{"formula": "MgCdSe2", "sg": "P-4m2", "xc": "DFT-r2SCAN", "powder d_eff [pm/V]": 10.2, "maximum SHG coefficient d for parallel pump and harmonic polarizations [pm/V]": 13.9, "Miller's rule coefficient Δ [pm/V]": 0.140}
{"formula": "Na2SnHBr5", "sg": "Cmc21", "xc": "r2SCAN+rVV10", "E_above_hull [meV/atom]": 75, "E_coh [eV per atom]": 2.80, "ρ_calc [g/cm^3]": 3.88, "formation energy per atom including spin-orbit coupling [eV per atom]": -1.071}
{"formula": "U(P2S6)2", "sg": "I4_1/a", "case": "(101) face, outermost layer 2 S, subsurface S and P", "xc": "r2SCAN+rVV10", "local magnetic moment of the topmost U atoms [μ_B]": 1.90}
{"formula": "Sr2CrBr6", "sg": "P21/c", "xc": "r2SCAN+U+rVV10", "magnetization [T]": 0.18}
{"formula": "PtNO2F6", "sg": "Cmmm", "xc": "HSE06+D3(BJ)", "largest atomic spin magnetic moment [μ_B]": 0.571}
{"formula": "ordered InP0.875As0.125", "sg": "P3m1", "xc": "DFT-PBEsol", "single-crystal elastic constant C13 [GPa]": 35.89, "single-crystal elastic constant C33 [GPa]": 127.2, "single-crystal elastic constant C44 [GPa]": 25.57, "Voigt-Reuss-Hill Poisson ratio ν_VRH": 0.295, "estimated Vickers hardness (empirical correlation) [GPa]": 4.677, "longitudinal sound velocity v_l (polycrystalline) [km/s]": 4.668}
{"formula": "Ba4ZrO6", "sg": "R-3c", "case": "holes", "xc": "HSE06+SOC", "highest power factor normalised by the relaxation time at 300 K [×10¹⁰ W/(m K² s)]": 4.8, "highest power factor normalised by the relaxation time at 600 K [×10¹⁰ W/(m K² s)]": 10, "highest power factor normalised by the relaxation time at 900 K [×10¹⁰ W/(m K² s)]": 13}
{"formula": "CuAsS2", "sg": "Pnma", "xc": "r2SCAN+rVV10 shifted to the HSE06 gap", "long-wavelength refractive index": 3.38, "clamped-ion dielectric permittivity ε(∞)": 11.4, "refractive index at 589 nm": 3.82, "optical anisotropy Δn in the long-wavelength limit": 0.229, "optical anisotropy Δn (589 nm)": 0.400, "direct absorption edge (α = 1 μm⁻¹) [eV]": 1.20}
{"formula": "ScAgInSn", "sg": "Pmmm", "case": "(001) surface, ending in AgIn over ScSn", "xc": "DFT-r2SCAN", "E_vac − E_F [eV]": 4.25}
{"formula": "CdxMg1−xSe (x = 0.3125)/HgxZn1−xSe (x = 0.6875) heterojunction (substrate: ZnTe(001))", "xc": "HSE06+SOC", "electron barrier from Cd0.3125Mg0.6875Se into Hg0.6875Zn0.3125Se [eV]": -1.465, "hole barrier from Cd0.3125Mg0.6875Se into Hg0.6875Zn0.3125Se [eV]": -0.840, "calculated band gap of Cd0.3125Mg0.6875Se [eV]": 2.624, "calculated band gap of Hg0.6875Zn0.3125Se [eV]": 0.320}
{"formula": "film of orthorhombic Si2N2O(110) on orthorhombic GeAsSe(001)", "xc": "r2SCAN+rVV10 with HSE06 band edges", "hole barrier from Si2N2O into GeAsSe [eV]": -0.36, "electron barrier from GeAsSe into Si2N2O [eV]": 4.01}
{"formula": "ordered PbSnSe0.5Te1.5", "sg": "R3m", "case": "under biaxial strain of +0.5% in the (0001) plane", "xc": "DFT-HSE06", "remark": "doubtful: the cells may differ in a second way, such as a distortion that only some of them made, so their differences needn't come from the stated change", "lowest optical phonon frequency at Γ (imaginary shown as negative) [1/cm]": -39.71}
{"formula": "Sc2Pt3Cu3", "sg": "Pmmm", "xc": "DFT-r2SCAN", "ρλ along the worst axis [×10⁻¹⁶ Ω m²]": 17.6}
{"formula": "melt-quenched amorphous O0.5714Al0.2857Mg0.1429", "case": "C(i) center, site-averaged", "xc": "DFT-HSE06", "remark": "this method missed its lab check; a learned potential made the glass; only 2 of 6 sites gave a value", "vertical charge transition level above the VBM, charge +2 to +3 [eV]": -1.02, "vertical (Franck–Condon) +2 → +3 transition level below the CBM [eV]": 6.27, "vertical charge transition level above the VBM, charge +2 to +1 [eV]": 5.17, "vertical (Franck–Condon) +2 → +1 transition level below the CBM [eV]": -0.06}
{"formula": "Ta5NbC6", "sg": "C2/m", "xc": "DFT-r2SCAN", "density of electronic states at ε_F [per eV per atom]": 0.28}
{"formula": "Na2CaVCl6", "sg": "R3", "xc": "r2SCAN+SOC", "V orbital magnetic moment (spin quantization axis along c) [μ_B]": -0.025, "orbital moment per V atom (M ∥ a) [μ_B]": -0.025}
{"formula": "K2MnBr4Cl2", "sg": "I4/mmm", "xc": "r2SCAN+U+rVV10", "maximum sphere-projected spin moment [μ_B]": 3.34}
{"formula": "Ba5Ga2Bi", "sg": "I4/mcm", "xc": "DFT-r2SCAN", "Ga local moment [μ_B]": 0.07}
{"formula": "MgGaAlTe4", "sg": "I-4", "case": "at a temperature of 600 K", "xc": "r2SCAN+rVV10", "50% quantile of the κ_L-weighted phonon frequency distribution for a 100 nm grain size [1/cm]": 37, "90% quantile of the κ_L-weighted phonon frequency distribution for a 100 nm grain size [1/cm]": 75}
{"formula": "dicalcium aluminate", "sg": "Fmmm", "xc": "r2SCAN shifted to the HSE06 gap", "direct absorption edge (α = 1 μm⁻¹) [eV]": 5.92, "calculated absorption onset relative to the band gap [eV]": 0.77, "direct absorption edge (α = 10 μm⁻¹) [eV]": 6.99, "optical absorption coefficient for vertical transitions at a wavelength of 589 nm [per μm]": 0.00, "theoretical maximum power conversion efficiency of a 0.5 μm thick solar cell from direct absorption [%]": 0.0}
{"formula": "CsBaUO4", "sg": "I4mm", "xc": "r2SCAN+U", "m_n* parallel to the (001) plane [mₑ]": 2.1, "m_e*[001] [mₑ]": 7.7}
{"formula": "InGaO3 II", "xc": "DFT-r2SCAN", "electron effective mass [mₑ]": 0.23}
{"formula": "calcite-type AlBO3", "sg": "R-3c", "xc": "DFT-r2SCAN", "shortest B–O bond length [Å]": 1.38, "shortest Al–O bond length [Å]": 1.93}
{"formula": "SrGdAgTe3", "sg": "Cmcm", "xc": "r2SCAN+rVV10", "E_above_hull [meV/atom]": 0.0, "E_coh [eV per atom]": 4.23, "ρ_calc [g/cm^3]": 6.59, "formation energy per atom including spin-orbit coupling [eV per atom]": -1.402}
{"formula": "BaSr3Te2Se2", "sg": "P4/nmm", "case": "(001) surface", "xc": "DFT-r2SCAN", "surface energy γ [J/m^2]": 0.32}
{"formula": "Fe", "sg": "Fd-3m", "observed": "Fe (Im-3m): plasma energy 4.1 eV", "xc": "DFT-r2SCAN", "unscreened plasma frequency [eV]": 5.21, "rms band velocity at the Fermi level [×10⁵ m/s]": 7.99, "ρλ [×10⁻¹⁶ Ω m²]": 15.8, "current spin polarization [%]": 78}
{"formula": "NiCoSe4", "sg": "P2_1/c", "xc": "DFT-PBEsol", "shear modulus [GPa]": 63, "modulus of elasticity in tension [GPa]": 160}
{"formula": "film of tetragonal CdGeAs2(110) on tetragonal AgAlSe2(110), fit 3", "xc": "r2SCAN+rVV10 with HSE06 band edges", "remark": "this method missed its lab check", "hole barrier from CdGeAs2 into AgAlSe2 [eV]": 1.14, "electron barrier from AgAlSe2 into CdGeAs2 [eV]": -0.72}
{"formula": "ScAs3Se6", "sg": "R3m", "xc": "PET-OMAD-S+D3(BJ) (machine-learned potential)", "remark": "without LO-TO splitting", "highest phonon wavenumber at q = 0 (without LO–TO splitting) [1/cm]": 304}
{"formula": "strontium metavanadate", "sg": "Pnma", "xc": "DFT-r2SCAN", "3d-projected electron count per V site in the occupied bands": 2.9, "occupied V 3d band center relative to the valence band maximum [eV]": -2.94, "2p-projected electron count per O site in the occupied bands": 4.8, "occupied O 2p band center relative to the valence band maximum [eV]": -1.94}
{"formula": "Ti5ZnSn3", "sg": "P6_3/mcm", "xc": "DFT-r2SCAN", "average Bader charge of Ti [e]": 1.09, "average Bader charge of Zn [e]": -0.93, "average Bader charge of Sn [e]": -1.50}
{"formula": "B2 lead(II) sulfide", "case": "at 6 GPa", "observed": "PbS (Fm-3m) at ambient pressure: volume 26.06 Å³/atom (250 K, diffraction)", "xc": "DFT-HSE06", "volume per atom [Å³/atom]": 21.9}